Calculated properties

Ti3VFe2 (P4/mmm) / r²SCAN (remark: metallic, and in good metals electrons carry most of the heat) / B/G 1.85 / longitudinal acoustic velocity 6.72 km s⁻¹ / shear-wave speed c_s 3.77 km s⁻¹ / mean sound speed 4.19 km s⁻¹ / Debye temp. 522 K / κ_L,min 1.4 W m-1 K-1
Sr2IrAl (R3m) / r2SCAN+rVV10 / electron occupation of the 5d subshell per iridium atom 8.5 / normalized first moment of the occupied Ir 5d projected density of states about E_F -2.50 eV / electron occupation of the 3p subshell per aluminum atom 2.3 / normalized first moment of the occupied Al 3p projected density of states about E_F -2.82 eV
K2RhF6 (P-3m1) / r2SCAN shifted to the HSE06 gap / ordinary refractive index at 589 nm 1.73 / index of refraction along c at a wavelength of 589 nm 1.63
AgAl₃ (Cmcm) / r²SCAN / Debye temperature derived from elastic moduli 315.6 K
BaAu₃In₄ (P4/mmm) / r²SCAN / modulus of the indium nuclear quadrupole coupling e²Qq/h 70.4 MHz / highest-frequency In NQR line 10.9 MHz
NiGaS2 (I212121), at 600 K / r²SCAN / κ_L,a 1.9 W m-1 K-1 / κ_L along b 1.8 W m-1 K-1 / κ_L along c 1.8 W m-1 K-1
Ti5Nb2Mo5 (C2/m) / r²SCAN / elastic tensor component C11 275 GPa / elastic tensor component C12 141 GPa / elastic tensor component C13 124 GPa / elastic tensor component C22 244 GPa / elastic tensor component C23 155 GPa / elastic tensor component C33 267 GPa
cubic DyH₂(111) contact on cubic ZrO₂(111) / r2SCAN+rVV10 with HSE06 band edges (remark: this method failed a lab check: a barrier's change between two metals on one substrate; 4f levels left out) / electron barrier height 0.681 eV / hole barrier height 4.31 eV
K₂Pb₃Br₈ (C2/m) / HSE / theoretical E_gap 3.84 eV
CaPd6Sn6 (Immm) / r²SCAN / theoretical electronic band gap E_g with SOC included 0.00 eV
molybdenum(III) oxide (R3̄c) / r2SCAN+U, from the elastic constants / polycrystalline longitudinal sound velocity 6.45 km s⁻¹ / polycrystalline shear wave velocity v_s 2.99 km s⁻¹ / elastic Debye temperature 420 K
Ca₃Cu₂O₄I₂ (I4/mmm) / r2SCAN+rVV10 / ΔE_hull 0.0 meV per atom / cohesive energy per atom 4.67 eV atom⁻¹ / volumetric mass density 4.88 g/cm^3 / ΔE_f with SOC -2.008 eV atom⁻¹
Ni3Sn2As2 (R-3m) / r²SCAN / Re ε_r at 633 nm wavelength 6.1 / imaginary relative permittivity (2nk) at 633 nm 28
LaTaS₄ (I4₁/amd) / r2SCAN+rVV10 / electron DOS effective mass 0.76 m_0 / conduction-band effective DOS at 300 K 1.7e+19 cm⁻³ / energy distance from the lowest conduction band to the next 0.64 eV / hole mass 1.6 m_0 / density-of-states mass m_d* for holes 2.5 m_0 / effective density of states at the valence band edge at 300 K 9.8e+19 cm⁻³
VF3 (I41/a) / HSE / theoretical E_gap 3.00 eV
Ca₃SiO (Imma) / r2SCAN with spin–orbit coupling (remark: The undoped crystal's own electrons and holes change the coefficient by 10 μV/K or more up to 10¹⁸ per cm³ at 600 K and up to 10¹⁹ at 900 K, and the second set's often at heavier doping and lower temperature too. Those values hang on the gap, and on giving electrons and holes the same relaxation time. r2SCAN usually makes a gap too narrow. HSE06 gives these bands a gap of 0.58 eV) / undoped electrical conductivity over relaxation time along the a axis at 300 K 0.0047 ×10¹⁸ per Ω m s / undoped electrical conductivity over relaxation time along the a axis at 600 K 0.26 ×10¹⁸ per Ω m s / undoped electrical conductivity over relaxation time along the a axis at 900 K 1.3 ×10¹⁸ per Ω m s / intrinsic σ/τ along b at 300 K 0.0051 ×10¹⁸ per Ω m s / intrinsic σ/τ along b at 600 K 0.28 ×10¹⁸ per Ω m s / intrinsic σ/τ along b at 900 K 1.3 ×10¹⁸ per Ω m s
ScAlTeO₆ (P3̄1c), Te-site vacancy, in the growth regime where the defect forms most readily / r2SCAN with HSE06 band edges (remark: further charges may be stable) / defect formation energy of the -2 charge state for E_F at the valence band edge 15.16 eV / defect formation energy of the -3 charge state for E_F at the valence band edge 18.19 eV / defect formation energy of the -4 charge state for E_F at the valence band edge 21.16 eV / defect formation energy of the -5 charge state for E_F at the valence band edge 24.62 eV / defect formation energy of the -6 charge state for E_F at the valence band edge 28.28 eV
Ca2HfZrO6 (P21/c), Ca vacancy, in the growth that favours it most / r2SCAN with HSE06 band edges (remark: further charges may be stable) / defect formation energy of the +2 charge state for E_F at the valence band edge 1.60 eV / defect formation energy of the +1 charge state for E_F at the valence band edge 2.88 eV / defect formation energy of the 0 charge state for E_F at the valence band edge 4.13 eV / defect formation energy of the -1 charge state for E_F at the valence band edge 5.00 eV / defect formation energy of the -2 charge state for E_F at the valence band edge 6.30 eV
La₄N₂Te₃ (Pnma) / r2SCAN+rVV10 and r2SCAN / position of the strongest infrared absorption band 321 cm^-1 / IR intensity of the most intense mode 2738 km/mol / total IR intensity 9508 km/mol / highest infrared-active longitudinal optical mode frequency 542 cm^-1
Cs₂Sc₂HfTe₆ (C2/m) / r2SCAN+rVV10 / ΔE_hull 0.0 meV per atom / cohesive energy per atom 4.24 eV atom⁻¹ / volumetric mass density 5.26 g/cm^3 / ΔE_f with SOC -1.352 eV atom⁻¹
Pnma LaRhO3(100) on Pnma LaGaO3(100) / r2SCAN+rVV10 with HSE06 band edges / E_v(LaRhO₃) - E_v(LaGaO₃) 1.56 eV / E_c(LaRhO₃) - E_c(LaGaO₃) -1.79 eV
TiNbNi₁₄ (P4/mmm) / r²SCAN / Ti atomic magnetic moment μ(Ti) -0.15 Bohr magnetons / Nb atomic magnetic moment μ(Nb) -0.10 Bohr magnetons
4H-silicon carbide, migration of the Zn interstitial, +2 charge state / r²SCAN / migration energy barrier E_m parallel to the (0 0 1) plane 1.33 eV / 3D migration energy E_m (upper bound) 1.84 eV
YAgMgF₆ (P4₂nm), Zr atom occupying an Y lattice site / DD-RSH-CAM / charge-state transition level (+1/0) referenced to the VBM 6.81 eV / charge-state transition level (+1/0) under the CBM 1.97 eV / charge-state transition level (0/-1) referenced to the VBM 7.65 eV / charge-state transition level (0/-1) under the CBM 1.14 eV
Sr₃Ag₂ (R3̄) / r²SCAN (remark: metallic, and in good metals electrons carry most of the heat) / Wiedemann–Franz electronic thermal conductivity at 300 K 18 W m-1 K-1 / B/G 2.24 / longitudinal acoustic velocity 2.84 km s⁻¹ / shear-wave speed c_s 1.50 km s⁻¹ / mean sound speed 1.68 km s⁻¹ / Debye temp. 152 K / κ_L,min 0.30 W m-1 K-1
Ag4Te2S (C2/m) / r²SCAN / reflectivity (450 nm) 36 % / reflectivity (550 nm) 39 % / reflectivity (633 nm) 39 % / reflectivity (650 nm) 38 %
Zr2TiNbO (P4/mmm) / r²SCAN / magnetic moment per atom 0.08 μ_B/atom
chromium monoboride (Pnma) / r²SCAN / bulk modulus B_0 203 GPa; vs experiment: CrB (Cmcm): bulk modulus 269 GPa (powder, X-ray diffraction under hydrostatic compression)
Nb3MoGa (Imma) / r²SCAN / ρλ product along the least favorable axis 26.5 ×10⁻¹⁶ Ω m²
VRuPd (Cmc21) / r²SCAN (remark: metallic, and in good metals electrons carry most of the heat) / B/G 2.81 / longitudinal acoustic velocity 5.75 km s⁻¹ / shear-wave speed c_s 2.83 km s⁻¹ / mean sound speed 3.17 km s⁻¹ / Debye temp. 393 K / κ_L,min 1.1 W m-1 K-1
YMn₂GeC (Cmcm), (111) slab / r²SCAN / surface energy per unit area 1.62 J/m^2
Sc₂Cu₃Au (P4mm) / r²SCAN / average Bader volume of Sc 10.5 Å3 / average Bader volume of Cu 16.8 Å3 / average Bader volume of Au 23.1 Å3